Computed values

When unstrained MgO (Fm-3m) is measured, the volume is 9.44 Å³/atom (diffraction).
Q: What does rigid-ion Morse (force field) give for cubic magnesium monoxide (space group Fm-3m, #225) ((110) biaxial strain, ε = -1%)?
A: The V/N is 9.4 Å³ per atom.

Task: estimate the r²SCAN with spin-orbit coupling result for CI4 (space group I-42m).
Answer: E_inv (r2SCAN, negative for inverted bands) 1.38 eV

Measurements on BP (F-43m) find a band gap of 2.0 eV (zinc blende).
Q: What does GW (G₀W₀@PBE) give for zinc-blende BP (space group F-43m)?
A: The computed band gap is 1.92 eV.

Q: What does r²SCAN give for monoclinic WO2 (space group P21/c)?
A: The G-modulus is 141.5 GPa and the Young's modulus is 367 GPa.

Task: estimate the GGA-PBE result for cubic NaBiSe2 (space group Fd-3m, #227).
Answer: magnetization M 0.00 Bohr magnetons per atom

Q: What does r²SCAN give for cubic Cs3TaS4 (space group P2_13, #198)?
A: The high-frequency dielectric constant ε∞ (r2SCAN) is 3.47.

As measured, unstrained K2S (Fm-3m) has a volume of 33.65 Å³/atom (diffraction).
Task: estimate the PET-OMat-S (machine-learned potential) result for antifluorite dipotassium monosulfide (uniaxial [111] strain of +1%).
Answer: V/N 34.9 Å³ per atom

Q: What does r²SCAN+rVV10 give for hexagonal ScBeB (space group P-6m2, #187)?
A: The formation enthalpy is -0.37 eV per atom.

Task: estimate the r²SCAN result for RuTa3S6 (space group P6322).
Answer: incompressibility 121 GPa

Task: estimate the GGA-PBEsol result for the (010) face of orthorhombic VTiO4 (space group Cmmm, #65) (film 13.0 angstroms in thickness).
Answer: average nearest-neighbor distance 1.863 angstrom, film thickness measured between the outermost atomic centers 12.32 angstrom and minimum atomic pair distance r_min 1.774 angstrom

Q: What does HSE give for trigonal NaCuSnSe2 (space group P3m1, #156)?
A: The computed band gap is 1.10 eV.

Experimentally, TlCl (Pm-3m) has an electron mass of 0.56 m_e (polaron mass, low temperature, cyclotron resonance).
Q: What does r²SCAN give for TlCl (space group Pm-3m)?
A: The conduction-band effective mass is 0.26 m_e.